First-principles data

DFT-PBEsol run on wurtzite zinc oxide, -2.4% biaxial strain in the (10-10) plane finished: theoretical smallest direct gap = 0.714 eV [experiment: unstrained ZnO (P63mc): band gap = 3.2 eV (300 K)]
HISS run on monoclinic calcium thallium iodide CaTl₂I₄ in #12, -2.4% uniaxial strain along [010] finished: theoretical smallest direct gap = 3.770 eV
HSEsol run on β-PbO in Pbcm, at 2 GPa finished: theoretical smallest direct gap = 3.109 eV [experiment: PbO (P4/nmm) at ambient pressure: smallest direct gap = 2.84 eV (300 K, optical absorption)]
evGW0@r2SCAN run on orthorhombic Cs₂H₂FCl₃ in #42 finished: theoretical smallest direct gap = 8.192 eV
DD-RSH-CAM run on orthorhombic Cs₂Cu₂Cl₂IBr in #38, +4.5% uniaxial strain along [001], other dimensions held finished: theoretical smallest direct gap = 5.196 eV
DFT-r2SCAN run on CuAlS2 in P42/m finished: theoretical smallest direct gap = 3.445 eV [experiment: CuAlS2 (I-42d): band gap = 3.46 eV]
DFT-HSE06 run on tetragonal Hg₂GeSe₄ in #121 finished: theoretical smallest direct gap = 1.418 eV, optical transition energy (median) = 5.013 eV [experiment: Hg2GeSe4 (I-4): band gap = 1.17 eV (powder, UV-vis diffuse reflectance)]
DFT-HSE06 run on tetragonal Cu₂CdGeTe₄ in #121, on the lattice of Cu2CdSnTe4 finished: theoretical smallest direct gap = 0.493 eV
DFT-HSE06 run on LuInC3N6 in R3 finished: theoretical smallest direct gap = 4.229 eV, optical transition energy (median) = 8.548 eV
DFT-HSE06 run on rhombohedral SrMg₂Sb₂O₈ in #148, +2.25% biaxial strain in the (0001) plane, other dimensions held finished: theoretical smallest direct gap = 3.742 eV, harmonic mean of the directional hole effective masses = 2.986 mₑ, strain energy = 8.586 meV atom⁻¹, average in-plane stress (tensile positive) = 4.574 GPa
rev-vdW-DF2 run on monoclinic GaSeBr₇ in #7, +1% uniaxial strain along [100] finished: theoretical smallest direct gap = 2.092 eV
DFT-HSE06 run on antiperovskite Ca₃SnO, at 2 GPa finished: theoretical smallest direct gap = 0.399 eV